When TaZnGaAl (space group I-4m2) is calculated with r2SCAN meta-GGA, the Ta-5d N(E_F) per eV per Ta atom is 0.80, the Zn-3d N(E_F) per eV per Zn atom is 0.018, the Ga-4s N(E_F) per eV per Ga atom is 0.009, the Ga-4p N(E_F) per eV per Ga atom is 0.22 and the Al-3p N(E_F) per eV per Al atom is 0.048.
When LiTlHgTe2 (space group C2/m) is calculated with r2SCAN+rVV10 shifted to the HSE06 gap, the computed absorption onset relative to the band gap is 0.16 eV, the energy at which direct absorption first reaches 10 per micrometre is 1.79 eV, the direct-transition absorption coefficient α(589 nm) is 21 per μm and the ideal solar cell efficiency for a 0.5 μm thick absorber with direct absorption only is 27.8 %.
We ran r2SCAN meta-GGA on the (010) surface of TiNbMo4 (space group Cmmm) (14.3 Å film) and found that its mean NN distance is 2.676 angstrom, its z_max − z_min of the slab's atomic positions is 12.46 angstrom and its shortest interatomic distance d_min is 2.643 angstrom.
We ran derived from r2SCAN and from the RPA on the volume (on r2SCAN's orbitals) on AgGaTe2 (space group I-42d) and found that its contraction due to the RPA correction is 1.5 %.
When RbNaMg2P2 (space group P4mm) is calculated with r2SCAN+rVV10, the energy above the convex hull is 36 meV per atom, the atomisation energy per atom is 2.86 eV/atom and the volumetric mass density is 2.46 g/cm³.
When Ca3RhZn3 (space group C2/m) is calculated with r2SCAN meta-GGA, the ε_1 at 633 nm is -8.0 and the imaginary part of the dielectric function at 633 nm is 12.
When fluorite-type LaH2 is calculated with r2SCAN meta-GGA, the a-axis length is 5.666 angstrom, the volumetric mass density is 5.145 g/cm³, the mean NN distance is 2.454 angstrom, the shortest bond length from La to its first coordination sphere is 2.454 angstrom and the longest La–neighbour distance in the first coordination sphere is 2.454 angstrom. In the lab, it shows a = 5.669 Å (X-ray powder camera) and a density of 5.14 g/cm³ (fcc).
When NbSe3 (space group P21/m) is calculated with BEEF-vdW, the rigidity modulus μ of the isotropic aggregate is 16.0 GPa, the isotropic Young's modulus is 39.2 GPa, the Poisson coefficient ν in the isotropic approximation is 0.227, the elastic constant C11 is 20.3 GPa, the elastic constant C12 is 6.6 GPa and the elastic constant C13 is 11.9 GPa. As measured, NbSe3 (P21/m) has a Young's modulus of 250 GPa (298 K, along chain axis, vibrating reed).
We ran SevenNet-l3i5 (machine-learned potential) on Al4PAsSb2 (space group Pmm2) and found that its bulk modulus B is 61 GPa.
When Pt4PdCo7 (space group P-1) is calculated with EAM (force field), the bulk modulus B is 216 GPa.
When PuZn2P2 (space group P-3m1) is calculated with r2SCAN meta-GGA, the plasma frequency is 1.11 eV, the Fermi-surface rms average of v_F is 2.24 ×10⁵ m/s, the ρλ is 97.9 ×10⁻¹⁶ Ω m², the ħω_p,min is 0.82 eV, the max. plasma freq. is 1.23 eV and the best-axis ρλ is 81.3 ×10⁻¹⁶ Ω m².
When I-42d CuInS2(101) on I-42d ZnSnP2(101), fit 2 is calculated with r2SCAN+rVV10 with HSE06 band edges (remark: this method missed its lab check), the valence band step from the substrate to the film is -0.45 eV and the conduction band step from the substrate to the film is -0.98 eV.
When MnCo2In3 (space group Cmmm) is calculated with DFT (PBEsol), the mean density of states in a window of roughly ±0.2 eV centred on E_F is 0.731 states/eV per atom, the spin polarisation near the Fermi level is -44.00 %, the Voigt–Reuss–Hill shear modulus is 49.33 GPa, the Hill Young's modulus E_H is 128.9 GPa, the maximum site-projected spin moment is 3.129 μ_B and the Poisson's ratio from the Hill-averaged bulk and shear moduli is 0.307.
We ran r2SCAN meta-GGA on Sc4RhNi2Ga (space group R-3m) and found that its E_form is -0.67 eV/atom.
When BaZnAl3 (space group I-4m2) is calculated with WC, the mean density of states in a window of roughly ±0.2 eV centred on E_F is 0.358 states/eV per atom.
We ran B3PW91 on MnC2N2S2 (space group C2/m) (parallel spins) and found that its computed bandgap energy is 3.38 eV. Experiment gives MnC2N2S2 (C2/m) a band gap of 4.2 eV (powder, diffuse reflectance).
When CaLaIr (space group P3m1) is calculated with DFT (PBEsol), the ρλ along the c-axis is 43.83 10⁻¹⁶ Ω m², the Poisson's ratio from the Hill-averaged bulk and shear moduli is 0.330, the v_L (polycrystal) is 2.586 km s⁻¹, the speed of sound (shear waves, polycrystal) is 1.302 km s⁻¹ and the θ_D from elastic constants is 137.4 K.
We ran r2SCAN meta-GGA on BaMg5Au3 (space group Cmcm) and found that its mean atomic volume is 23.7 Å3/atom.
When VCr2Mn (space group Immm) is calculated with r2SCAN meta-GGA (remark: The state that began with all its spins parallel has lost its moments, and lies 205 meV per spin above this order in r2SCAN, which is far less than parallel spins do in the model. So its spins don't follow the model, and none of these values can be relied on), the average on-site plus induced spin moment μ_s per V is 2.16 μ_B, the average on-site plus induced spin moment μ_s per Cr is 2.64 μ_B and the average on-site plus induced spin moment μ_s per Mn is 2.95 μ_B.
When C12H10N2O (space group Pc) is calculated with r2SCAN+rVV10, the m_e* is 3.30 mₑ.
When Ho2In (space group P63/mmc) is calculated with r2SCAN meta-GGA, the shear modulus μ is 31.3 GPa, the E-modulus is 79.8 GPa, the Poisson's ratio is 0.28, the volumetric mass density is 8.98 g/cm³, the bulk modulus −V(∂P/∂V) is 59.2 GPa and the universal elastic anisotropy (A_U) is 0.61.
We ran r2SCAN+rVV10 shifted to the HSE06 gap on C7H18N2 (space group Cmc21) and found that its index of refraction along a at a wavelength of 589 nm is 1.60, its n (E ∥ b, λ = 589 nm) is 1.60 and its n (E ∥ c, λ = 589 nm) is 1.62.
When a neutral vacant hydrogen site (VH) in NaCu2H2Se2O10 (space group C2/m) (pure-element reservoirs, 34-atom supercell) is calculated with DFT (PBEsol), the energy of formation is 2.49 eV.
We ran r2SCAN meta-GGA on Ca3SeS2 (space group P-3m1) and found that its electron polaron coupling constant α is 1.50, its electron polaron binding energy is 61 meV, its effective mass of the electron polaron is 0.57 mₑ, its Fröhlich α (holes) is 1.87, its hole polaron binding energy is 76 meV and its hole polaron effective mass is 1.1 mₑ.
When TiVSb4 (space group P2/m) is calculated with r2SCAN meta-GGA, the volumetric mass density is 6.59 g/cm³, the formation energy ΔE_cp relative to the most competing phases is 107 meV per atom, the atomisation energy per atom is 3.43 eV/atom and the DOS(E_F) is 0.43 per eV per atom.
When La2RuB10 (space group Pbam) is calculated with r2SCAN meta-GGA (remark: metallic, and in good metals electrons carry most of the heat), the Pugh's ratio B/G is 1.28, the v_l is 8.18 km s⁻¹, the shear wave velocity is 5.06 km s⁻¹, the Debye-averaged speed of sound is 5.58 km s⁻¹, the θ_Debye is 749 K and the κ_ph,min is 2.1 W/m-K.
When Sc2SeO6 (space group P321) is calculated with r2SCAN meta-GGA, the in-plane electron effective mass m*_ab is 0.90 mₑ and the electron effective mass along the c axis is 1.4 mₑ.
We ran r2SCAN+U on Ca and Li on each other's sites in LiCaNiF6 (space group P-31c) (charge: 0) and found that its energy cost of swapping two nearby atoms is 1.67 eV.
We ran r2SCAN meta-GGA on BaIr(PO4)2 (space group C2/m) and found that its magnetic moment per atom is 0.00 μB/atom.
When Cs3GaS3 (space group C2/m) is calculated with r2SCAN+rVV10, the VBM-referenced center of mass of the occupied S 3p partial DOS is -1.02 eV.
We ran r2SCAN+rVV10 on Zr3SbSe8 (space group R-3m) and found that its lightness in the CIE L*a*b* color space is 67, its redness (a*) is 2, its b* is 3 and its C* value in CIELAB color space is 4.
We ran r2SCAN+D4 on C20H28O4 (space group P-1) (remark: doubtful: it includes the strain energy of another functional's geometry) and found that its E_form is -0.19 eV/atom.